Calculated properties

[r2SCAN meta-GGA] titanium ruthenium arsenide TiRuAs in Ima2, orthorhombic: crystal density = 8.36 g cm⁻³, cohesive energy of the solid = 5.41 eV atom⁻¹, DOS at EF = 0.50 per eV per atom
[PBE+D3(BJ)] bulk Janus 3R-MoSSe, ultrathin sheet, 5-layer slab: cleavage energy Ecl = 0.68 J/m²
[DFT (PBE)] CNNaO in R3m, rhombohedral, 4 GPa: V/N = 13.3 Å³/atom [experiment: CNNaO (R3m) at ambient pressure: volume 13.93 Å³/atom (diffraction)]
[r2SCAN meta-GGA] AsFeSe in P212121, orthorhombic: crystal density = 7.17 g cm⁻³, cohesive energy of the solid = 3.57 eV atom⁻¹, DOS at EF = 0.13 per eV per atom [experiment: AsFeSe (arsenopyrite type, P21/c): density 7.24 g/cm³ (298 K, X-ray density)]